r²SCAN predicts that NiCaGe3 (I4mm) has a PDOS(E_F) of calcium 3d orbitals per eV per atom of Ca of 0.14, a PDOS(E_F) of nickel 3d orbitals per eV per atom of Ni of 0.35, a PDOS(E_F) of germanium 4s orbitals per eV per atom of Ge of 0.045 and a PDOS(E_F) of germanium 4p orbitals per eV per atom of Ge of 0.28.
r2SCAN+rVV10 gives Ca2SeBr2 (P-3m1) a number of electrons in occupied 4p states per Se atom of 5.4, an occupied Se 4p band centre relative to the VBM of -1.01 eV, a number of electrons in occupied 4p states per Br atom of 5.7 and an occupied Br 4p band centre relative to the VBM of -1.89 eV.
r²SCAN predicts that Ga2IrHf6 (P-62m) has an electric field gradient (EFG) V_zz at gallium nuclei of 9.94 ×10²¹ V/m², an EFG asymmetry parameter η at the Ga site of 0.00, an absolute value of the nuclear quadrupole coupling constant of gallium of 41.1 MHz and a highest-frequency Ga NQR line of 20.5 MHz.
r²SCAN gives InKSe2 (I4/mcm) a volume per atom of 28.8 Å3/atom. Experiment gives InKSe2 (C2/c) a volume of 31.17 Å³/atom (diffraction).
r²SCAN gives Sn2NiBa (R-3m) a (ρλ)_max (worst transport axis) of 37.9 ×10⁻¹⁶ Ω m².
r2SCAN+rVV10 shifted to the HSE06 gap predicts that TeSeI2 (Cm) has a calculated absorption threshold measured from the band-gap energy of 0.38 eV, a photon energy at which the direct absorption coefficient reaches 10 μm⁻¹ of 1.83 eV, a linear absorption coefficient (direct transitions, 589 nm) of 33 per μm and an ideal solar cell efficiency η (thickness L = 0.5 μm, direct absorption) of 18.3 %.
PBEsol+DMFT gives HfZrPtCo (F-43m) a maximum dynamically screened moment of a d shell in the paramagnetic state of 0.681 μ_B, a largest unscreened (instantaneous) d-shell local moment of 1.564 μ_B and a ratio of the quasiparticle effective mass to the band mass of 1.583.
r²SCAN gives In3Ti13 (Amm2) a (ρλ)_max (worst transport axis) of 52.2 ×10⁻¹⁶ Ω m² and a transport spin polarisation of 21 %.